{"formula": "ordered Mg0.5Zn0.5Te", "sg": "No. 156", "xc": "PET-OMAD-S (machine-learned potential)", "remark": "without LO-TO splitting", "highest zone-center phonon [cm-1]": 261}
{"formula": "rocksalt ZrN", "xc": "PET-OMAD-S (machine-learned potential)", "remark": "without LO-TO splitting", "highest zone-center phonon [cm-1]": 502}
{"formula": "NaCaLaN2", "sg": "P3m1", "xc": "r²SCAN+rVV10", "remark": "without LO-TO splitting", "highest zone-center phonon [cm-1]": 449}
{"formula": "ordered GaTe0.5S0.5", "sg": "No. 187", "xc": "r²SCAN+rVV10", "remark": "without LO-TO splitting", "highest zone-center phonon [cm-1]": 319}
{"formula": "Heusler YAg2In", "xc": "LDA", "remark": "without LO-TO splitting", "highest zone-center phonon [cm-1]": 171}
{"formula": "AgScS2", "sg": "Fd-3m", "xc": "r²SCAN+rVV10", "remark": "without LO-TO splitting", "highest zone-center phonon [cm-1]": 314}
{"formula": "orthorhombic CaCl2", "sg": "No. 58", "xc": "PBEsol", "remark": "without LO-TO splitting", "highest zone-center phonon [cm-1]": 246}
{"formula": "SrPb2F6", "sg": "No. 71", "xc": "HSE06", "remark": "without LO-TO splitting", "highest zone-center phonon [cm-1]": 320}
{"formula": "low-temperature orthorhombic NaCN", "sg": "Pmmn", "xc": "HSE06", "remark": "without LO-TO splitting", "highest zone-center phonon [cm-1]": 2193}
{"formula": "Na3CuSn2S6", "sg": "P63", "xc": "r²SCAN", "remark": "without LO-TO splitting", "highest zone-center phonon [cm-1]": 332}
{"formula": "anatase (TiO2)", "lab value": "highest zone-centre phonon 639 cm⁻¹ (anatase, powder, Raman)", "xc": "Buckingham (force field)", "remark": "without LO-TO splitting", "highest zone-center phonon [cm-1]": 825}
{"formula": "Hf2Li", "sg": "No. 139", "xc": "PBEsol", "remark": "without LO-TO splitting", "highest zone-center phonon [cm-1]": 374}
{"formula": "K2HfO3", "sg": "No. 63", "xc": "r²SCAN", "remark": "without LO-TO splitting", "highest zone-center phonon [cm-1]": 745}
{"formula": "cubic ZrOS", "xc": "r²SCAN", "remark": "without LO-TO splitting", "highest zone-center phonon [cm-1]": 579}
{"formula": "Zr2HfC3", "sg": "No. 139", "xc": "PET-OMAD-S (machine-learned potential)", "remark": "without LO-TO splitting", "highest zone-center phonon [cm-1]": 598}
{"formula": "VCd3", "sg": "No. 139", "xc": "PET-OMat-S (machine-learned potential)", "remark": "doubtful: it relaxed to a cell whose proportions differ from the given one's by over 8%; without LO-TO splitting", "highest zone-center phonon [cm-1]": 156}
{"formula": "β-tin Ge", "sg": "I41/amd", "lab value": "Ge (diamond type, Fd-3m): highest zone-centre phonon 301 cm⁻¹ (Raman scattering)", "xc": "PBEsol", "remark": "without LO-TO splitting", "highest zone-center phonon [cm-1]": 174}
{"formula": "CsNbMoO6", "sg": "No. 46", "xc": "HSE06", "remark": "without LO-TO splitting", "highest zone-center phonon [cm-1]": 985}
{"formula": "B2 IrAl", "sg": "Pm-3m", "xc": "PBEsol", "remark": "without LO-TO splitting", "highest zone-center phonon [cm-1]": 294}
{"formula": "LaIO4", "sg": "Cc", "xc": "r²SCAN+rVV10", "remark": "without LO-TO splitting", "highest zone-center phonon [cm-1]": 808}
{"formula": "Sc3BSn", "sg": "Pm-3m", "xc": "PBEsol", "remark": "without LO-TO splitting", "highest zone-center phonon [cm-1]": 495}
{"formula": "rock-salt KBr", "sg": "Fm-3m", "lab value": "KBr (Fm-3m): highest zone-centre phonon 115 cm⁻¹ (film, far-infrared transmission)", "xc": "PBE", "remark": "without LO-TO splitting", "highest zone-center phonon [cm-1]": 101}
{"formula": "Mo2AsB", "sg": "No. 187", "xc": "PET-OMAD-S (machine-learned potential)", "remark": "without LO-TO splitting", "highest zone-center phonon [cm-1]": 602}
{"formula": "MoW2", "sg": "I4/mmm", "case": "on the lattice of NbW2", "xc": "PBEsol", "remark": "without LO-TO splitting", "highest zone-center phonon [cm-1]": 231}
{"formula": "D022 TiAl3", "case": "[001] axis strained by +1.6%, remaining dimensions unchanged", "xc": "r²SCAN", "remark": "without LO-TO splitting", "highest zone-center phonon [cm-1]": 359}
{"formula": "Hf2TiC3", "sg": "Immm", "xc": "PET-OMAD-S (machine-learned potential)", "remark": "without LO-TO splitting", "highest zone-center phonon [cm-1]": 660}
{"formula": "TaTiC", "sg": "No. 156", "xc": "PBEsol", "remark": "without LO-TO splitting", "highest zone-center phonon [cm-1]": 645}
{"formula": "HfTiCN", "sg": "No. 156", "xc": "r²SCAN", "remark": "without LO-TO splitting", "highest zone-center phonon [cm-1]": 725}
{"formula": "cubic K2SiF6", "lab value": "highest zone-centre phonon 722 cm⁻¹ (cubic, powder, infrared and INS)", "xc": "HSE06", "remark": "without LO-TO splitting", "highest zone-center phonon [cm-1]": 737}
{"formula": "B20 CoSi", "sg": "P213", "case": "at 3 GPa", "lab value": "CoSi (B20 cubic, P213) at ambient pressure: highest zone-centre phonon 423.4 cm⁻¹ (single crystal, 40 K, inelastic neutron scattering)", "xc": "PET-OMAD-S (machine-learned potential)", "remark": "without LO-TO splitting", "highest zone-center phonon [cm-1]": 445}
{"formula": "Au2S", "sg": "No. 224", "case": "external pressure of 1 GPa", "xc": "PBEsol", "remark": "without LO-TO splitting", "highest zone-center phonon [cm-1]": 417}
{"formula": "Na2(NO2)(NO3)", "sg": "No. 5", "xc": "r²SCAN", "remark": "without LO-TO splitting", "highest zone-center phonon [cm-1]": 1399}